Simulation summary

ZrPtZn (space group Cmcm, #63) by SevenNet-l3i5 (machine-learned potential) => lowest optical phonon at the zone centre (negative if imaginary) 54.70 cm⁻¹
NbAu (space group Pmma, #51) by PBEsol => lowest optical phonon at the zone centre (negative if imaginary) 78.24 cm⁻¹, electron-phonon coupling constant λ 0.378, electrons' mean free path at 300 K 5.980 nm
defect chalcopyrite CdIn2Te4 (space group I-4), at 2 GPa by r2SCAN => lowest optical phonon at the zone centre (negative if imaginary) 45.77 cm⁻¹, mean lattice thermal conductivity at 300 K 2.732 W/(m K), lattice thermal conductivity across the c axis at 300 K 2.681 W/(m K), lattice thermal conductivity along the c axis at 300 K 2.835 W/(m K), mean lattice thermal conductivity at 300 K with a single isotope of each element 2.767 W/(m K) [measured: CdIn2Te4 (I-4) at ambient pressure: thermal conductivity 1.2 W/(m K) (300 K)]
PbHg4Se4Te (space group I-4m2, #119), with the lattice vectors of CdHg4Se4Te by PBEsol => lowest optical phonon at the zone centre (negative if imaginary) -28.68 cm⁻¹
Zr2CSi (space group Pmn2_1, #31) by PET-OMat-S (machine-learned potential) (remark: doubtful: it relaxed to a cell whose proportions differ from the given one's by over 8%) => lowest optical phonon at the zone centre (negative if imaginary) 100.0 cm⁻¹
Ba3Sr (space group P-6m2) by HSE06 => lowest optical phonon at the zone centre (negative if imaginary) 18.30 cm⁻¹
Sc2AsSb (space group R-3m, #166) by PBEsol => lowest optical phonon at the zone centre (negative if imaginary) 140.8 cm⁻¹
InSnSb (space group F-43m, #216), with the lattice vectors of AgSnSb by HSE06 => lowest optical phonon at the zone centre (negative if imaginary) 115.0 cm⁻¹